[r²SCAN] MgTa4Se8 in C2/m, monoclinic: volume per atom = 22 Å³ per atom
[r²SCAN] Sr2BiAlO6 in P2_1/c, monoclinic: volume per atom = 13 Å³ per atom
[r²SCAN] Nb2PtC in P63/mmc: volume per atom = 14 Å³ per atom
[GGA-PBEsol] La2AlLuO6 in Pm, +1% uniaxial strain along [001]: volume per atom = 16 Å³ per atom
[r²SCAN] KCaAt3 in P6_3/mmc, hexagonal: volume per atom = 49 Å³ per atom
[PET-MAD-S 1.6 (machine-learned potential)] ordered W1.5Mo0.5Rh in Fmm2, orthorhombic: volume per atom = 16 Å³ per atom
[GGA-PBEsol] Ga2AlP3 in I-4m2, tetragonal, biaxial ε_∥ = +1%, (001) plane: volume per atom = 20 Å³ per atom
[GFN1-xTB (tight binding)] AlB4P5 in R3m, rhombohedral: volume per atom = 14 Å³ per atom
[r2SCAN+rVV10] Fr2Rb2CdSb2 in R-3m, rhombohedral: volume per atom = 53 Å³ per atom
[PET-OMat-S (machine-learned potential)] Au2InBi2 in P6_3/mmc, hexagonal, at 8 GPa: volume per atom = 24 Å³ per atom
[r2SCAN+rVV10] C12H12N2OS in P2_1, monoclinic: volume per atom = 10 Å³ per atom
[r²SCAN] ordered Ba0.75Ca0.25 in P2/m, monoclinic: volume per atom = 59 Å³ per atom
[r²SCAN] BaNb2N4 in Cc: volume per atom = 19 Å³ per atom
[r2SCAN+rVV10] CuAuO(SeO3) in P-1, triclinic: volume per atom = 14 Å³ per atom
[GGA-PBEsol] CaBiSbO4 in C2/m, monoclinic, (2+2) SL: volume per atom = 16 Å³ per atom
[r2SCAN+rVV10] Sc6CoNi3Zn2 in I4mm, tetragonal, biaxial ε_∥ = -0.8%, (001) plane: volume per atom = 16 Å³ per atom
[r2SCAN+rVV10] CaLaAsSe in R3m, rhombohedral: volume per atom = 28 Å³ per atom
[HSE] monazite-type lanthanum orthovanadate: volume per atom = 14 Å³ per atom; vs lab value: volume 13.91 Å³/atom (diffraction)
[r²SCAN] Sc2Pd5Al in Pbam, orthorhombic: volume per atom = 16 Å³ per atom
[SevenNet-l3i5 (machine-learned potential)] SrAgO2 in P4/mmm, +1.6% uniaxial strain along [001]: volume per atom = 16 Å³ per atom
[BLYP] CdZn5O6 in P3m1, trigonal: volume per atom = 14 Å³ per atom
[LDA] AuSi4Sb2 in C2/m, monoclinic, biaxial ε_∥ = +1%, (001) plane: volume per atom = 21 Å³ per atom
[r2SCAN+rVV10] ordered W0.5Mo0.5S2 in Amm2, orthorhombic: volume per atom = 18 Å³ per atom
[SCAN+rVV10] TiTa6Nb2 in P-3m1, trigonal: volume per atom = 17 Å³ per atom